Calculated properties

Task: estimate the r2SCAN+D3 result for rhombohedral SbI<sub>3</sub>.
Answer: cell parameter a 7.452 angstrom and length of lattice vector c 20.821 angstrom
When it is measured, a = 7.47 Å (hR8).

Q: What does a dielectric-dependent hybrid + spin-orbit coupling give for β-(Al<sub>x</sub>Ga<sub>1−x</sub>)<sub>2</sub>O<sub>3</sub> (x = 0.125)/β-(Al<sub>x</sub>Ga<sub>1−x</sub>)<sub>2</sub>O<sub>3</sub> (x = 0.625) on β-Al<sub>0.25</sub>Ga<sub>1.75</sub>O<sub>3</sub>(001) (remark: this method failed a lab check: barrier for holes)?
A: The valence band lineup (β-Al<sub>0.25</sub>Ga<sub>1.75</sub>O<sub>3</sub> measured from β-Al<sub>1.25</sub>Ga<sub>0.75</sub>O<sub>3</sub>) is 0.174 eV.

Q: What does r2SCAN give for the (110) surface plane of trirutile Li<sub>2</sub>TiF<sub>6</sub> (outermost layer F, subsurface 2 F)?
A: The surface formation energy is 0.30 J/m2.

Q: What does r2SCAN+U give for CoPdO<sub>3</sub> in R-3?
A: The bulk modulus B is 190 GPa.

Task: estimate the Meep, on r2SCAN+rVV10 result for Pr<sub>4</sub>Pt<sub>3</sub>Te in P6<sub>3</sub>/mmc.
Answer: WGP ER (λ = 365 nm) 37.5 dB and TM transmittance of the wire-grid polarizer at 365 nm 63 %

Task: estimate the r2SCAN result for an isolated Mo solute atom in ε-Fe<sub>2</sub>N (remark: it replaces Fe).
Answer: enthalpy of solution at saturation 0.63 eV, change in volume on solute incorporation 4.6 Å³ per solute atom and solute magnetic moment -0.3 μB

Q: What does sX-LDA give for Bi<sub>2</sub>O<sub>2</sub>Te in I4/mmm?
A: The computed energy gap between occupied and unoccupied states is 0.093 eV.

Task: estimate the r2SCAN result for Mg<sub>4</sub>MoRh<sub>5</sub> in P4/mmm.
Answer: product of resistivity and electron mean free path along the least favourable axis 20.3 ×10⁻¹⁶ Ω m²

Task: estimate the B3LYP result for hedenbergite (CaFeSi<sub>2</sub>O<sub>6</sub>).
Answer: cell parameter a 9.965 angstrom, lattice parameter b 9.134 angstrom, length of lattice vector c 5.328 angstrom and lattice parameter β 105.64 °
In the lab, it shows a = 9.843, b = 9.007, c = 5.24 Å (1.4 K, powder neutron diffraction, on the paper's own axes).

Q: What does r2SCAN give for Sr<sub>3</sub>Y<sub>2</sub>O<sub>6</sub> in I4/mmm (cell parameters taken from Sr<sub>3</sub>Sc<sub>2</sub>O<sub>6</sub>) (remark: without LO-TO splitting)?
A: The ω<sub>max</sub>(Γ) is 685 cm⁻¹.

Q: What does r2SCAN shifted to the HSE06 gap give for stannite Cu<sub>2</sub>CdSnS<sub>4</sub>?
A: The refractive index extrapolated to infinite wavelength is 2.83, the high-frequency dielectric constant is 7.99, the optical constant n at 589 nm is 3.03, the optical birefringence (λ → ∞) is 0.174, the optical birefringence at 589 nm is 0.130 and the photon energy hν at the 1 per micron onset of direct absorption is 1.08 eV.

Q: What does r2SCAN with HSE06 band edges give for a Na vacancy in NaRhZrO<sub>4</sub> in Imma (Δμ at the growth limit of lowest defect ΔH<sub>f</sub>) (remark: further charges may be stable)?
A: The defect formation energy E^f for a mid-gap Fermi level is 0.71 eV.